Ti3B4 (Immm, #71)
functional: r2SCAN
average linear thermal expansion coefficient at 300 K: 5.6 10⁻⁶/K
average linear thermal expansion coefficient between 300 and 1000 K: 7.4 10⁻⁶/K
mean linear CTE at 300 K (full QHA): 5.7 10⁻⁶/K
electronic thermal expansion coefficient α_el: 0.1 10⁻⁶/K
mode-averaged Grüneisen parameter ⟨γ⟩ at T = 300 K: 1.32
isochoric temperature derivative of pressure at 300 K: 3.7 MPa/K

NbO (Pm-3m)
functional: r2SCAN
average linear thermal expansion coefficient at 300 K: 5.4 10⁻⁶/K
average linear thermal expansion coefficient between 300 and 1000 K: 6.6 10⁻⁶/K
mean linear CTE at 300 K (full QHA): 5.6 10⁻⁶/K
mode-averaged Grüneisen parameter ⟨γ⟩ at T = 300 K: 1.54
isochoric temperature derivative of pressure at 300 K: 4.1 MPa/K
ZPE-induced relative change in equilibrium volume: 0.54 % of volume
expt.: linear thermal expansion coefficient 4.8 10⁻⁶/K (295 to 1123 K, quoted in a table)

ZnSb2O4 (P42/mbc)
functional: r2SCAN
average linear thermal expansion coefficient at 300 K: 9.8 10⁻⁶/K
average linear thermal expansion coefficient between 300 and 1000 K: 10.9 10⁻⁶/K
mean linear CTE at 300 K (full QHA): 10.5 10⁻⁶/K
mode-averaged Grüneisen parameter ⟨γ⟩ at T = 300 K: 0.70
isochoric temperature derivative of pressure at 300 K: 1.5 MPa/K
ZPE-induced relative change in equilibrium volume: 0.64 % of volume

Na2PtH4 (I4/mmm)
functional: r2SCAN
average linear thermal expansion coefficient at 300 K: 41.0 10⁻⁶/K
mode-averaged Grüneisen parameter ⟨γ⟩ at T = 300 K: 1.52
isochoric temperature derivative of pressure at 300 K: 2.8 MPa/K
ZPE-induced relative change in equilibrium volume: 3.40 % of volume
equilibrium volume at 300 K: 13.60 Å³ per atom
density at 300 K: 4.27 g cm⁻³
expt.: volume 13.49 Å³/atom (diffraction)